Computed values

| Compound | Symmetry | Method | Remark | Result | experimental value |
|---|---|---|---|---|---|
| ordered Ge0.75Si0.25O2 | P3221 | r²SCAN | - | square root of the 1D mean-square displacement of O at 0 K 6.2 pm; square root of the 1D mean-square displacement of O at 300 K 12.0 pm; square root of the 1D mean-square displacement of Si at 0 K 4.4 pm; square root of the 1D mean-square displacement of Si at 300 K 9.3 pm; square root of the 1D mean-square displacement of Ge at 0 K 3.9 pm; square root of the 1D mean-square displacement of Ge at 300 K 9.4 pm | - |
| MoF5 (molybdenum pentafluoride) | C2/m | B3LYP | it relaxed far from the starting structure | atomic volume 32 Å³/atom | volume = 14.65 Å³/atom (diffraction) |
| ordered Sr0.25Ca0.75Ge0.25Si0.75 | Pmm2 | r²SCAN | - | elastic constant C11 114 GPa; elastic constant C12 28.4 GPa; elastic constant C13 26.6 GPa; elastic constant C22 98.7 GPa; elastic constant C23 30.5 GPa; elastic constant C33 86.0 GPa | - |
| cubic NaBr(110) on cubic ScNiSb(110), fit 3 | - | r²SCAN+rVV10 with HSE06 band edges | - | valence band discontinuity ΔEv (positive if higher in NaBr) -4.56 eV; conduction band discontinuity ΔEc (positive if higher in NaBr) 0.421 eV | - |